DFT results

| compound | symmetry | case | measured | functional | remark | result |
|---|---|---|---|---|---|---|
| MgTe | F-43m | - | band gap 3.6 eV, band gap 3.4 eV (zincblende, direct, low temperature); MgTe (wurtzite, P63mc): density 3.86 g/cm³ (calculated (X-ray) density) | HSEsol | - | theoretical minimum vertical gap between the valence and conduction bands 3.25 eV; theoretical band gap with SOC 2.96 eV; ρ_calc 3.80 g/cm^3; energy above the lowest-energy combination of other phases -473 meV atom⁻¹ |
| Co(O2)F2 | P2/c | - | - | r2SCAN+U+rVV10 | - | intralayer electron effective mass 10 m₀; energy offset of the next same-spin conduction band 0.00 eV; hole effective mass mh* 40 m₀; in-plane mh* 27 m₀ |
| R-3c AlF3(10-14) on Cmcm Sr2Ta2O7(010) | - | - | - | r2SCAN+rVV10 | - | interface separation energy 1.04 J/m^2; d_min (film–substrate) 1.95 Å; potential step due to the interface dipole 4.77 eV |
| B20 CoGe | P213 | (110) surface, slab: large | - | DFT (r2SCAN) | - | H adsorption energy (r2SCAN) -0.32 eV; S adsorption energy (r2SCAN) -1.31 eV; r²SCAN adsorption energy difference ΔE_H* − ΔE_S* 0.99 eV |
| Ba3FeSn2O9 | P-3m1 | at 2.5 GPa | - | PBEsol+DMFT | - | theoretical VBM–CBM gap 0.00 eV |
| Fe2AgMg3 | P4/mmm | - | - | DFT (r2SCAN) | - | theoretical VBM–CBM gap 0.00 eV |
| Ta₀.₇₅Nb₂.₂₅Sn | No. 223 | random alloy | - | DFT (r2SCAN) | - | V/N 18.6 Å³/atom |
| La₃TiSe₆ | No. 36 | - | - | r2SCAN+rVV10 | - | density-of-states mass of conduction electrons 4.1 m₀; CB effective density of states at 300 K 2.1e+20 cm^-3; energy offset of the next same-spin conduction band 0.00 eV; separation between Ec↑ and Ec↓ 0.25 eV; hole effective mass mh* 19 m₀; density-of-states mass md* for holes 9.0 m₀ |
| C₁₄H₄N₂O₈Pb₂ | No. 15 | - | - | r2SCAN+rVV10 | - | V/N 11.7 Å³/atom |
| KPuIrO6 | Imma | - | - | r2SCAN+U | - | Vzz(K) 0.57 ×10²¹ V/m²; EFG asymmetry (K) 0.96; magnitude of the K quadrupole coupling constant 0.835 MHz; highest ν_NQR(K) 0.477 MHz |
| Ag2HgSnSeS3 | Cm | - | - | r2SCAN with spin–orbit coupling | The undoped crystal's own electrons and holes change the coefficient by 10 μV/K or more up to 10¹⁸ per cm³ at 300 K, up to 10¹⁹ at 600 K and up to 10²⁰ at 900 K, and the second set's often at heavier doping and lower temperature too. Those values, of which some even have their sign reversed, hang on the gap, and on giving electrons and holes the same relaxation time. r2SCAN usually makes a gap too narrow. HSE06 gives these bands a gap of 0.83 eV | intrinsic Seebeck coefficient along the direction of highest electrical conductivity at 300 K -172 uV/K; intrinsic Seebeck coefficient along the direction of highest electrical conductivity at 600 K -80 uV/K; intrinsic Seebeck coefficient along the direction of highest electrical conductivity at 900 K -48 uV/K; intrinsic S at T = 300 K along the principal axis with the second-largest σ -372 uV/K; intrinsic S at T = 600 K along the principal axis with the second-largest σ -193 uV/K; intrinsic S at T = 900 K along the principal axis with the second-largest σ -140 uV/K |
| NaB₆C₆N₁₂H₃₀I | No. 148 | - | - | r2SCAN+rVV10 | - | splitting of the top two valence bands 0.18 eV |
| NiRh₂PtAl₄ | No. 166 | - | - | DFT (r2SCAN) | - | net spin moment 0.00 Bohr magnetons per atom |
| Al₂PSb | No. 115 | -1% biaxial strain in the (110) plane | - | DFT (r2SCAN) | - | ΔE vs. the undeformed cell 1.733 meV atom⁻¹; mean in-plane stress (negative in compression) -1.138 GPa |
| perovskite NdCrO₃ | - | - | - | hybrid DFT (HSE06) | - | ε∞ 4.82; refractive index n 2.20; birefringence Δn 0.022; R (below Eg) 0.140; αe 7.72 Å³ per formula unit |
| GaP | - | Ga-site vacancy, in the growth that favours it most | - | r2SCAN with HSE06 band edges | further charges may be stable | energy of defect formation with the Fermi level at the gap centre 2.88 eV |